First-principles data

1. AmCl<sub>6</sub>Fr (R-3m): r2SCAN+rVV10 in-plane (ab) hole effective mass 3.2 m0, hole effective mass along c 49 m0
2. CuP<sub>3</sub>Pb<sub>2</sub> (Imm2): PET-OMAD-S (machine-learned potential) bulk modulus B<sub>0</sub> 61 GPa
3. F<sub>6</sub>InSbV (P3): r2SCAN+U+rVV10 n-type DOS effective mass 0.90 m0, effective density of states at the conduction band edge at 300 K 2.1e+19 cm^-3, energy distance to the next-lowest conduction band with the same spin orientation 0.88 eV, exchange splitting between the conduction band minima of the two spin channels 0.04 eV, hole effective mass 17 m0, hole DOS mass m<sub>dh</sub> 7.5 m0
4. AuMgPt (Cmcm): DFT-r2SCAN total DOS at the Fermi energy calculated with SOC 0.32 per eV per atom
5. AlO(OH) (Cmc21): r2SCAN+rVV10 ΔH<sub>f</sub> -2.54 eV per atom [experiment: formation enthalpy = -994.2 kJ/mol (powder, 298 K, high-temperature oxide-melt drop solution calorimetry)]
6. Au<sub>3</sub>FeTi<sub>4</sub> (P4/mmm), under biaxial strain of -0.75% in the (110) plane: EAM (force field) strain energy per atom 0.595 meV/atom, direction-averaged in-plane stress σ<sub>ip</sub> (positive for tension) -0.732 GPa
7. M-type lutetium tantalate (C2/c), Cd<sub>Lu</sub> defect, 1-in-4 replacement: DFT-r2SCAN total magnetic moment per cell 0.992 μB, maximum local spin moment 0.108 μB
8. FeP<sub>4</sub>Si<sub>4</sub> (P1): DFT-r2SCAN ΔH<sub>f</sub> -0.27 eV per atom